Simulation summary

## trigonal BaInGaH2 (P3m1)
r2SCAN results
formation energy from the elements: -0.52 eV/atom

## gamma''-NbNi3
PET-OMAD-S (machine-learned potential) results
volume: 11.9 Å³/atom
experimental value: volume = 12.14 Å³/atom (diffraction)

## rhombohedral YSi2 (R-3m), on the lattice of CaSi2
r2SCAN results
remark: doubtful
free-carrier plasma energy in the ab plane: 4.669 eV

## orthorhombic Ca(N3)2 (Ccce), gap: HSE06, wavelength: 546, thickness: 500
an independent-particle absorption spectrum (r2SCAN, shifted to HSE06's gap) results
theoretical energy of the absorption threshold above the fundamental gap: 0.79 eV
difference in optical absorption threshold between polarizations: 0.84 eV

## (001)-oriented cubic BaPtGe surface (P2_13), 10.3 Å film
SCAN results
N(E) within ~0.2 eV of EF: 0.536 states/eV per atom

## tetragonal NbMo2 (I4/mmm)
PET-MAD-S 1.6 (machine-learned potential) results
remark: without LO-TO splitting
top zone-centre optical mode: 248 cm⁻¹

## monoclinic La2MnScO6 (P2_1/c)
PBE results
highest magnetic moment on any atom: 3.13 μB
magnetization: 0.00 T
energy of the lowest non-ferromagnetic order relative to the ferromagnetic state: -6 meV per magnetic atom

## triclinic Mg2Zr5O12 (P1)
r2SCAN results
total magnetic moment per atom: 0.00 μB/atom

## cubic BN (F-43m)
PBEsol results
ν_VRH: 0.124
polycrystalline longitudinal sound velocity: 16.06 km s⁻¹
isotropic aggregate VS: 10.52 km s⁻¹
Debye temperature from elastic constants: 1902 K
experimental value: Poisson's ratio = 0.15 (cubic), longitudinal speed of sound = 16000 m/s (zinc blende, orientational average, inelastic X-ray scattering), transverse speed of sound = 11200 m/s (zinc blende, orientational average, inelastic X-ray scattering), Debye temperature = 1730 K (cubic, zinc blende)

## CrMnFe4As2 (Amm2)
r2SCAN results
highest magnetic moment on any atom: 3.77 μB
magnetization: 0.00 T
magnitude of the spin polarisation of the Fermi-level density of states: 0.0 %
energy of the lowest non-ferromagnetic order relative to the ferromagnetic state: -69.4 meV per magnetic atom

## triclinic PdSeIBr (P-1)
r2SCAN+rVV10 results
density: 5.90 g/cm^3
cohesive energy of the solid: 2.79 eV/atom

## orthorhombic Ge3TeS2 (Pnma)
r2SCAN, of the electrons alone, at long wavelengths results
refractive index n: 3.243
refractive index anisotropy (Δn): 0.382

## tetragonal YSbTe (P4/nmm)
r2SCAN results
theoretical band gap Eg: 0.00 eV

## orthorhombic Li5CuSe3 (Imm2)
HSE06 with spin-orbit coupling results
Eg,dir − Eg (HSE06+SOC): 0.02 eV
Eg(HSE06) − Eg(HSE06+SOC): 0.06 eV

## tetragonal KAg2VSe4 (I-42m)
PBE results
total magnetic moment per atom: 0.00 μB/atom

## TeSe5 (P1), -3% uniaxial strain along [001]
PBEsol results
remark: doubtful
total (electronic + ionic) dielectric constant: 38.2

## orthorhombic PSBr (Pbcm)
rev-vdW-DF2 results
total magnetic moment per atom: 0.00 μB/atom

## trigonal SrNbSbS6 (P312)
LDA results
volume: 24.1 Å³/atom

## rocksalt LaS (Fm-3m), -0.8% biaxial strain in the (001) plane
r2SCAN results
theoretical band gap Eg: 0.00 eV
experimental value: unstrained LaS (Fm-3m): band gap = 0 eV (a metal, no gap)

## orthorhombic Li2CaBeN2 (Pnnm)
r2SCAN results
density: 2.24 g/cm^3
cohesive energy of the solid: 3.96 eV/atom

## Rb2MoO4 (P21/c)
r2SCAN results
density: 3.83 g/cm^3
decomposition energy (negative if stable): 5 meV/atom
cohesive energy of the solid: 4.91 eV/atom
experimental value: Rb2MoO4 (C2/m): density = 3.85 g/cm³

## cubic Tl2GeF6 (Fm-3m)
HSE06 results
theoretical direct band gap: 5.93 eV

## tetragonal RbMn2AsTe (I4mm)
r2SCAN+rVV10 results
highest magnetic moment on any atom: 4.04 μB
magnetization: 0.00 T
energy of the lowest non-ferromagnetic order relative to the ferromagnetic state: -383 meV per magnetic atom

## rock-salt RbCl (Fm-3m), at 2 GPa
PBEsol results
bulk modulus K: 26 GPa
experimental value: RbCl (Fm-3m) at ambient pressure: bulk modulus = 16.2 GPa (single crystal, 298 K, from single-crystal elastic constants)